Computed values

Co2NiCu (P4mm); LDA; formation enthalpy: 0.05 eV atom⁻¹
monoclinic indium digermanate; r2SCAN+rVV10; formation enthalpy: -1.89 eV atom⁻¹
Ca2SiO4 (calcium orthosilicate) (C2); r²SCAN; formation enthalpy: -3.24 eV atom⁻¹; vs experiment: Ca2SiO4 (β, P21/c): formation enthalpy = -543.7 kcal/mol, or -3.368 eV/atom (298 K)
C14H15Cl2NS (P-1); r2SCAN+rVV10; formation enthalpy: -0.10 eV atom⁻¹
Lu3TaO7 (Cmcm); r²SCAN; formation enthalpy: -3.63 eV atom⁻¹
CuInS2 (copper indium disulfide) (P3m1); WC; formation enthalpy: -0.44 eV atom⁻¹; vs experiment: CuInS2 (I-42d): formation enthalpy = -222 kJ/mol (from 902 to 1,110 K, by Knudsen-cell mass spectrometry)
Ta0.75Zr0.25Ir3 (Pm-3m), randomly substituted solid solution; r²SCAN; formation enthalpy: -0.77 eV atom⁻¹
YRhCuSi2 (I-4m2); r²SCAN; formation enthalpy: -0.86 eV atom⁻¹
CrMoIr2 (P2/m); PBEsol; formation enthalpy: -0.26 eV atom⁻¹
CsCl-type LaCd (Pm-3m); r²SCAN; formation enthalpy: -0.37 eV atom⁻¹
C2H8I2N4S2 (C2/c); r2SCAN+rVV10; formation enthalpy: -0.25 eV atom⁻¹
Sr2Ca5Ag2 (Cmce); r²SCAN; formation enthalpy: -0.13 eV atom⁻¹
cubic perovskite BaMoO3; r²SCAN; formation enthalpy: -2.64 eV atom⁻¹; vs experiment: formation enthalpy = -289 kcal/mol, or -2.506 eV/atom (298 K)
quartz-type germanium(IV) oxide; optB88-vdW; formation enthalpy: -1.73 eV atom⁻¹; vs experiment: formation enthalpy = -550 kJ/mol (298 K, thermochemical tables)
Ti3O (R32); PBEsol; formation enthalpy: -1.51 eV atom⁻¹
CaSiP2 (C2/c); r²SCAN; formation enthalpy: -0.80 eV atom⁻¹
TaNb2N3 (Cm); PBEsol; formation enthalpy: -1.33 eV atom⁻¹
TaCoGe (P4/nmm); MACE-MPA-0 (machine-learned potential); formation enthalpy: -0.35 eV atom⁻¹
Sc2FeCo3 (R-3m); r²SCAN; formation enthalpy: -0.28 eV atom⁻¹
CrTeSe4 (P2/m); r2SCAN+rVV10; formation enthalpy: -0.34 eV atom⁻¹
CsSrLaF6 (I4mm); PBE0; formation enthalpy: -3.89 eV atom⁻¹
InGaPAs (Cm); r²SCAN; formation enthalpy: -0.39 eV atom⁻¹
Ba4PO (P2/m); LDA (remark: doubtful: it includes the strain energy of another functional's geometry); formation enthalpy: -1.25 eV atom⁻¹
LiPd2H4 (Cmcm); r²SCAN; formation enthalpy: -0.22 eV atom⁻¹